Experiment gives MnF3 (C2/c) a volume of 12.55 Å³/atom (diffraction). We ran r²SCAN+U on manganese trifluoride in P-1 and found that its mean atomic volume is 13 Å³/atom.
When NbCuGa in P2_1/m is calculated with r²SCAN, the mean atomic volume is 15 Å³/atom.
We ran r²SCAN+U shifted to the HSE06 gap on UMoO4 in Cmmm and found that its computed offset of the absorption onset above the band gap is 0.57 eV, its E_onset (direct absorption, α = 10/μm) is 3.32 eV, its direct-transition absorption coefficient α(589 nm) is 1.2 per μm and its ideal solar conversion efficiency of a 0.5 micron thick PV cell without phonon-assisted absorption is 16.2 %.
When ordered AlAs0.25Sb0.75 in Amm2 is calculated with HSE06, the computed energy band gap is 1.1 eV.
We ran r²SCAN on a neutral Zr monovacancy in ZrTi2N in Cmmm (Zr-rich) and found that its defect formation enthalpy ΔHf is 4.6 eV.
When Hf2Ni2Al in Cmmm is calculated with r²SCAN, the ε2 at 0.5 eV excluding the intraband (Drude) term is 58, the ε2 at 0.75 eV excluding the intraband (Drude) term is 43, the ε2 at 1 eV excluding the intraband (Drude) term is 34, the ε2 at 1.25 eV excluding the intraband (Drude) term is 31, the ε2 at 1.5 eV excluding the intraband (Drude) term is 21 and the ε2 at 2 eV excluding the intraband (Drude) term is 16.
When NiTa2O6 in P42/mnm is calculated with PBEsol+U, the vibrational frequency with the highest IR intensity is 278 cm-1, the highest infrared intensity among the vibrational modes is 3938 km/mol, the sum of IR intensities is 13639 km/mol and the highest LO frequency of the IR-active modes is 860 cm-1.
We ran r²SCAN on YGa2Sn2 in Cmcm and found that its average Bader volume per Y atom is 16.9 Å³, its average Bader volume per Ga atom is 18.8 Å³ and its average Bader volume per Sn atom is 29.1 Å³.